Calculated properties

formula & symmetry & functional & result & expt. \\
\hline
ZrTe4 & P4/mcc & PBEsol & lowest optical phonon frequency at Γ (imaginary shown as negative) 62.36 cm-1; average linear CTE at 300 K 12.46 ×10⁻⁶ K⁻¹; mean Gruneisen parameter ⟨γ⟩ (300 K) 0.829; constant-pressure heat capacity at 300 K 123.15 J/(mol K); S(298.15 K) 211.65 J/(mol K) & - \\
HfPd2Cu & P4/mmm & PET-OMAD-S (machine-learned potential) & lowest optical phonon frequency at Γ (imaginary shown as negative) 113.2 cm-1; average linear CTE at 300 K 14.17 ×10⁻⁶ K⁻¹; mean Gruneisen parameter ⟨γ⟩ (300 K) 2.578; constant-pressure heat capacity at 300 K 99.40 J/(mol K); S(298.15 K) 150.84 J/(mol K) & - \\
CrSi & P213 & PET-OMAD-S (machine-learned potential) & lowest optical phonon frequency at Γ (imaginary shown as negative) 177.2 cm-1; average linear CTE at 300 K 8.703 ×10⁻⁶ K⁻¹; mean Gruneisen parameter ⟨γ⟩ (300 K) 1.800; constant-pressure heat capacity at 300 K 42.94 J/(mol K); S(298.15 K) 42.82 J/(mol K) & linear thermal expansion coefficient = 11.3 10⁻⁶/K (cubic), heat capacity = 44.88 J/(mol K) (298.15 K), standard entropy = 43.9 J/(mol K) (298 K) \\
SrCdO2 & R-3m & r2SCAN & lowest optical phonon frequency at Γ (imaginary shown as negative) 101.0 cm-1; average linear CTE at 300 K 12.48 ×10⁻⁶ K⁻¹; CTE perpendicular to c at 300 K 11.69 ×10⁻⁶ K⁻¹; CTE ∥ c at 300 K 14.07 ×10⁻⁶ K⁻¹; mean Gruneisen parameter ⟨γ⟩ (300 K) 1.768; constant-pressure heat capacity at 300 K 90.16 J/(mol K) & - \\
RuAl2 & I4/mmm & PET-OMAD-S (machine-learned potential) & lowest optical phonon frequency at Γ (imaginary shown as negative) 235.4 cm-1; average linear CTE at 300 K 8.954 ×10⁻⁶ K⁻¹; CTE perpendicular to c at 300 K 6.365 ×10⁻⁶ K⁻¹; CTE ∥ c at 300 K 14.13 ×10⁻⁶ K⁻¹; mean Gruneisen parameter ⟨γ⟩ (300 K) 1.690; constant-pressure heat capacity at 300 K 65.94 J/(mol K) & RuAl2 (orthorhombic TiSi2 type, Fddd): heat capacity = 62.01 J/(mol K) (ceramic, 300 K, laser flash) \\
BaSb & P-6m2 & PET-OMAD-S (machine-learned potential) & lowest optical phonon frequency at Γ (imaginary shown as negative) 76.75 cm-1; average linear CTE at 300 K 14.25 ×10⁻⁶ K⁻¹; CTE perpendicular to c at 300 K 19.49 ×10⁻⁶ K⁻¹; CTE ∥ c at 300 K 3.759 ×10⁻⁶ K⁻¹; mean Gruneisen parameter ⟨γ⟩ (300 K) 1.229; constant-pressure heat capacity at 300 K 49.94 J/(mol K) & - \\
TaPt & Pmma & r2SCAN & lowest optical phonon frequency at Γ (imaginary shown as negative) 56.22 cm-1; average linear CTE at 300 K 7.798 ×10⁻⁶ K⁻¹; mean Gruneisen parameter ⟨γ⟩ (300 K) 2.458; constant-pressure heat capacity at 300 K 50.16 J/(mol K); S(298.15 K) 78.44 J/(mol K) & - \\
Ba2AgP & R-3m & r2SCAN & lowest optical phonon frequency at Γ (imaginary shown as negative) 55.56 cm-1; average linear CTE at 300 K 15.55 ×10⁻⁶ K⁻¹; mean Gruneisen parameter ⟨γ⟩ (300 K) 1.024; constant-pressure heat capacity at 300 K 98.80 J/(mol K); S(298.15 K) 195.60 J/(mol K) & - \\